Calculated properties

Task: estimate the DFT-r2SCAN result for Ga2Mg3La (C2/m).
Answer: volume-normalised absorption cross-section of a small spherical particle in water over 400–700 nm 13 μm²/μm³ and volume-normalised absorption cross-section of a small spherical particle in water over 700–1350 nm 4.3 μm²/μm³

Q: What does DFT-r2SCAN give for In2IrSc8 (Immm)?
A: The (ρλ)_max (worst transport axis) is 52.9 ×10⁻¹⁶ Ω m² and the spin polarization P of the electric current is 20 %.

Task: estimate the DFT-r2SCAN result for MgAg5Au6 (Cmmm).
Answer: interband part of Im ε(ω) at a photon energy of 3 eV 5.5 and interband part of Im ε(ω) at a photon energy of 5 eV 4.5

Task: estimate the DFT-HSE06 result for In2ZrHfSc4 (I4/mmm).
Answer: volume per atom 23 Å³/atom

Task: estimate the r2SCAN+U result for VMg2O4 (I4/mmm).
Answer: theoretical density 3.63 g/cm^3 and E_compound − E_competing phases 372 meV/atom
When VMg2O4 (spinel, Fd-3m) is measured, the density is 3.66 g/cm³ (X-ray density).

Q: What does r2SCAN+rVV10 give for AuLiBr4 (P21/c)?
A: The computed min. direct gap is 1.24 eV and the computed electronic band gap E_g with SOC included is 1.09 eV.

Q: What does r2SCAN+rVV10 give for BiSbSe3 (R3m)?
A: The formation energy is -0.3 eV/atom.

Q: What does r2SCAN+rVV10 give for VHfSe4 (C2/m)?
A: The shear elastic modulus is 21.4 GPa, the modulus of elasticity is 53.5 GPa, the negative ratio of transverse to axial strain is 0.25, the theoretical density is 6.59 g/cm^3, the bulk modulus −V(∂P/∂V) is 30.1 GPa and the universal anisotropy index A^U is 2.4.

Q: What does DFT-r2SCAN give for CoAu7 (Fm-3m) (remark: not the ground state; without LO-TO splitting)?
A: The highest phonon wavenumber at q = 0 (without LO–TO splitting) is 157 cm⁻¹.

Q: What does DFT-HSE06 give for As on Si's site next to a vacancy of Si in zinc-blende SiGe (F-43m) (an ordered alloy) (remark: As_Si–v_Si(0) can rearrange into a lower defect; As_Si–v_Si(-1) can rearrange into a lower defect)?
A: The acceptor level (0/-1) above E_v is 0.49 eV and the acceptor level (0/-1) below E_c is 0.60 eV.

Task: estimate the DFT-r2SCAN result for Cu2MgCr4S8 (R-3m) (at 600 K).
Answer: lattice thermal conductivity along the a axis 1.4 W/m-K, LTC along the b-axis 1.4 W/m-K and phonon thermal conductivity parallel to c 1.4 W/m-K

Q: What does r2SCAN+rVV10 give for C5H8N10 (P21)?
A: The second-order elastic constant C44 is 10.5 GPa, the second-order elastic constant C55 is 6.5 GPa, the second-order elastic constant C66 is 5.6 GPa, the second-order elastic constant C15 is 1.2 GPa, the second-order elastic constant C25 is 1.7 GPa and the second-order elastic constant C35 is 4.4 GPa.

Q: What does DFT-r2SCAN give for SrBi2O6 (P-31m)?
A: The ε(0) is 11.

Task: estimate the DFT-r2SCAN result for Ni15Mn4Nb (P4/mmm).
Answer: plasma frequency ω_p 3.04 eV, RMS Fermi velocity 2.94 ×10⁵ m/s, ρ_0λ product 19.2 ×10⁻¹⁶ Ω m², smallest principal plasma frequency 2.20 eV, largest principal value of ω_p 3.39 eV and ρλ product along the best axis 15.6 ×10⁻¹⁶ Ω m²

Task: estimate the r2SCAN+rVV10 result for Pd2S3 (Cmcm).
Answer: smallest sulfur–sulfur separation d_min 2.08 Å and shortest Pd–S distance 2.33 Å

Task: estimate the DFT-r2SCAN result for Al3Cu2Y2 (C2/m).
Answer: N(E_F) 0.41 per eV per atom

Task: estimate the r2SCAN+D3(BJ)-ATM result for Ge substituting for O (next to 1 Sn and 2 Ti) in Sn2TiO4 (P42/mbc) (1 in 16).
Answer: computed width of the largest electronic gap close to E_F 0.626 eV and computed energy separation between the highest filled and lowest empty states 0.626 eV
Measurements on undoped Sn2TiO4 (P42/mbc) find a band gap of 1.5 eV (powder, surface photovoltage spectroscopy).

Q: What does DFT-r2SCAN give for Bi3Ga3Sc10 (P-62m)?
A: The formation energy is -0.7 eV/atom.

Task: estimate the DFT-r2SCAN result for Al18Mn2Mg3 (Fd-3m).
Answer: highest lattice vibrational frequency 393 cm⁻¹, phonon band centre 233 cm⁻¹, Debye temperature from the mean phonon frequency 447 K, widest gap in the phonon density of states 0 cm⁻¹, phonon zero-point energy E_ZP 43.3 meV/atom and c_v at 298 K 0.767 kJ/(kg K)

Q: What does HSE06 + SOC give for free carriers (electrons) in SnHgCu2SeS3 (Cm)?
A: The peak thermoelectric power factor per relaxation time at room temperature is 1.1 ×10¹⁰ W/(m K² s), the peak thermoelectric power factor per relaxation time at 600 K is 3.4 ×10¹⁰ W/(m K² s) and the peak thermoelectric power factor per relaxation time at 900 K is 7.8 ×10¹⁰ W/(m K² s).

Task: estimate the DFT-r2SCAN result for Zn2Ni2Mg (P4/mbm).
Answer: formation energy -0.2 eV/atom

Task: estimate the DFT-r2SCAN result for Ti3Mo2Au (P4/mmm).
Answer: R at λ = 450 nm 55 %, R at λ = 550 nm 57 %, R at λ = 633 nm 56 % and R at λ = 650 nm 56 %

Task: estimate the r2SCAN+rVV10 result for Tl2Hg2PdCl8 (C2/m).
Answer: root-mean-square displacement of Tl along one axis at 298 K 0.174 Å, root-mean-square displacement of Hg along one axis at 298 K 0.174 Å, root-mean-square displacement of Pd along one axis at 298 K 0.125 Å and root-mean-square displacement of Cl along one axis at 298 K 0.167 Å

Task: estimate the r2SCAN+rVV10 result for ZrNaKS3 (C2/c).
Answer: energy above the convex hull 57 meV/atom, cohesive energy E_c 4.55 eV/atom and theoretical density 2.66 g/cm^3

Q: What does DFT-r2SCAN give for ordered Sr0.5Ca0.5F2 (P4/mmm) (temp. 300 K)?
A: The median mean free path of heat-carrying phonons is 14 nm, the median group velocity of heat-carrying phonons is 3.0 km/s and the median τ_ph (heat carriers) is 4.4 ps.

Task: estimate the PBEsol + SOC result for InHfAu2 (Fm-3m).
Answer: electron–phonon coupling constant λ 0.51, share of the total EPC constant due to the three lowest-frequency phonon branches 60 %, superconducting T_c 0.50 K, anisotropic T_c 0.50 K, McMillan T_c 0.58 K and T_c^AD 0.59 K

Task: estimate the DFT-r2SCAN result for CoZr2 (I4/mcm).
Answer: volume-normalised absorption cross-section of a small spherical particle in water over 400–700 nm 14 μm²/μm³ and volume-normalised absorption cross-section of a small spherical particle in water over 700–1350 nm 3.8 μm²/μm³

Q: What does r2SCAN+rVV10 give for C10H14B2Cl4CuN2O4 (P-1)?
A: The Bader volume averaged over Cl sites is 28.8 Å^3.

Task: estimate the r2SCAN+U result for CrCu6O8 (Pm-3).
Answer: shortest Cu–O distance 1.92 Å and shortest Cr–O distance 2.12 Å

Q: What does DFT-r2SCAN give for TbOF (R-3m) (remark: 4f levels left out)?
A: The band gap pressure coefficient is 11.1 meV/GPa, the computed hydrostatic deformation potential of the gap (dE_g/dlnV) is -1.67 eV, the computed logarithmic volume derivative of the minimum direct bandgap is -1.67 eV and the bulk modulus −V(∂P/∂V) is 151 GPa.

Q: What does r2SCAN+rVV10 and r2SCAN give for Ta2W2O11 (R-3m)?
A: The strongest IR peak position is 631 cm⁻¹, the intensity of the strongest IR band is 8908 km/mol, the total IR intensity is 25210 km/mol and the ω_LO,max is 1079 cm⁻¹.

Task: estimate the r2SCAN with HSE06 band edges result for Cl on O's site in Ca2Zr3O8 (C2/m) (site 4i at 0.4 0 0.57) (remark: further charges may be stable).
Answer: PL FWHM (300 K, hole capture, initial charge 0) 0.68 eV